Simulation summary

formula, symmetry, system, functional, average volume per atom [Å³ per atom], experiment
cubic perovskite O3PbSn, -, -, r2SCAN, 13.6, O3PbSn (Fd-3m): volume 15.39 Å³/atom (diffraction)
cubic As4C2Ge, "Pn-3m, No. 224", -, PET-OMat-S (machine-learned potential), 76.4, -
monoclinic CuInMo2O8, "C2/c, No. 15", -, r2SCAN, 11.4, volume 11.46 Å³/atom (diffraction)
Mg5Ag4Sn, P4/mmm, -, r2SCAN, 19.1, -
tetragonal AsLa2NbO8, "I-4m2, No. 119", -, HSE06, 15.7, -
rhombohedral ordered Si0.5Sn0.5, "R-3m, No. 166", +1% [0001] uniaxial strain, OFR2, 26.8, -
NaS3, P21/c, -, r2SCAN, 24.4, -
monoclinic Ag15Au2Ir15S32, "C2/m, No. 12", -, r²SCANh, 19.7, -